Calculations on LaYO4 (Cm) with DFT (r2SCAN) yield a κL along a at 300 K (BTE, r2SCAN) of 9.22 W m-1 K-1, a r2SCAN lattice thermal conductivity κL in the b direction at 300 K from the phonon Boltzmann equation of 9.22 W m-1 K-1, a lattice thermal conductivity along [001] at 300 K obtained by solving the BTE with r2SCAN force constants of 6.97 W m-1 K-1, a phonon MFP at 50% of cumulative κL at 300 K from the Boltzmann transport equation with r2SCAN of 33.3 nm, an average LTC at 300 K excluding isotope scattering, from r2SCAN Boltzmann transport calculations of 8.52 W m-1 K-1 and a relative weight of four-phonon processes in the scattering of heat-conducting phonons at 300 K (r2SCAN Boltzmann transport) of 4.5 %.
With DFT (r2SCAN), we obtain for palladium monosulfide (P42/mmc) (remark: without scattering by electrons) a κL along a at 300 K (BTE, r2SCAN) of 45.13 W m-1 K-1, a r2SCAN lattice thermal conductivity κL in the b direction at 300 K from the phonon Boltzmann equation of 45.13 W m-1 K-1, a lattice thermal conductivity along [001] at 300 K obtained by solving the BTE with r2SCAN force constants of 35.67 W m-1 K-1, an average LTC at 300 K excluding isotope scattering, from r2SCAN Boltzmann transport calculations of 46.04 W m-1 K-1 and a lattice thermal conductivity along the most conductive direction at 300 K (BTE, r2SCAN) of 45.13 W m-1 K-1.
Calculations on trirutile zinc antimonate with DFT (r2SCAN) yield a κL along a at 300 K (BTE, r2SCAN) of 18.97 W m-1 K-1, a r2SCAN lattice thermal conductivity κL in the b direction at 300 K from the phonon Boltzmann equation of 18.97 W m-1 K-1, a lattice thermal conductivity along [001] at 300 K obtained by solving the BTE with r2SCAN force constants of 19.82 W m-1 K-1, a phonon MFP at 50% of cumulative κL at 300 K from the Boltzmann transport equation with r2SCAN of 69.7 nm, an average LTC at 300 K excluding isotope scattering, from r2SCAN Boltzmann transport calculations of 19.76 W m-1 K-1 and a relative weight of four-phonon processes in the scattering of heat-conducting phonons at 300 K (r2SCAN Boltzmann transport) of 6.0 %.
Experiment gives CuAlTe2 (I-42d) a thermal conductivity of 0.032 W/(cm K) (chalcopyrite) and a thermal conductivity of 5.6 W/(m K) (300 K, less the electrons' part). Calculations on CuAlTe2 (I-42d) with r²SCAN+rVV10 yield a κL along a at 300 K (BTE, r2SCAN) of 11.06 W m-1 K-1, a r2SCAN lattice thermal conductivity κL in the b direction at 300 K from the phonon Boltzmann equation of 11.06 W m-1 K-1, a lattice thermal conductivity along [001] at 300 K obtained by solving the BTE with r2SCAN force constants of 10.71 W m-1 K-1, a phonon MFP at 50% of cumulative κL at 300 K from the Boltzmann transport equation with r2SCAN of 198.5 nm, an average LTC at 300 K excluding isotope scattering, from r2SCAN Boltzmann transport calculations of 11.20 W m-1 K-1 and a four-phonon contribution to the total scattering rate of heat-carrying phonons at 300 K (dispersion-corrected r2SCAN) of 17 %.